SmMoO4Cl in C2/m, monoclinic | hybrid DFT (HSE06) | ρ: 4.52 g/cm³
thallium indium sulfide-II in R-3m, rhombohedral | r2SCAN+rVV10 | ρ: 6.68 g/cm³ | energy relative to competing phases: -29 meV per atom | cohesive energy of the solid: 3.48 eV/atom
SrGeCl4 in P21, monoclinic | vdW-DF-cx | theoretical energy gap: 3.49 eV
HgTe in F-43m | DFT (r2SCAN) | ρ: 7.68 g/cm³ | energy relative to competing phases: -198 meV per atom | cohesive energy of the solid: 1.57 eV/atom | DOS at EF: 0.005 per eV per atom; vs lab value: density 8.0855 g/cm³ (coloradoite, X-ray), cohesive energy 1.6 eV per atom (298 K)
boron nitride in P-6m2, hexagonal, ultrathin sheet, 3 layers | DFT (LDA) | cleavage energy: 0.16 J/m2
AcCrS3 in Imma, orthorhombic | r2SCAN+rVV10 | largest principal effective mass of holes: 2.52 m₀ | VB1–VB2 splitting at the VBM: 0.27 eV | minimum CB to CB+1 separation ΔE_min around the CBM: 0.23 eV | minimum splitting between the top two valence bands near the VBM: 0.18 eV
ordered Cd0.5Zn0.5S in P-4m2, tetragonal, +2.4% biaxial strain in the (001) plane, other dimensions held | DFT-PBEsol | theoretical energy gap: 1.25 eV
TlLa5Te8 in I-4 | DFT (r2SCAN) | E_form: -1.73 eV/atom
hcp Cd in P63/mmc, at 3 GPa | PBE+D4 | volume: 20.3 A^3/atom; vs lab value: Cd (P63/mmc) at ambient pressure: volume 21.59 Å³/atom (diffraction)
vanadium antimonate in Pnna, orthorhombic | DFT (r2SCAN) | ρ: 5.24 g/cm³ | cohesive energy of the solid: 5.15 eV/atom; vs lab value: VSbO4 (P42/mnm): density 5980 kg/m³
K2Pd3S4 in Fddd | DFT (r2SCAN) | total magnetic moment per atom: 0.00 μ_B/atom
Ca2OsSiI in R3m, rhombohedral, wavelength: 633, thickness: 10 | r2SCAN, from the optical spectrum | plasma frequency of the Drude term: 3.83 eV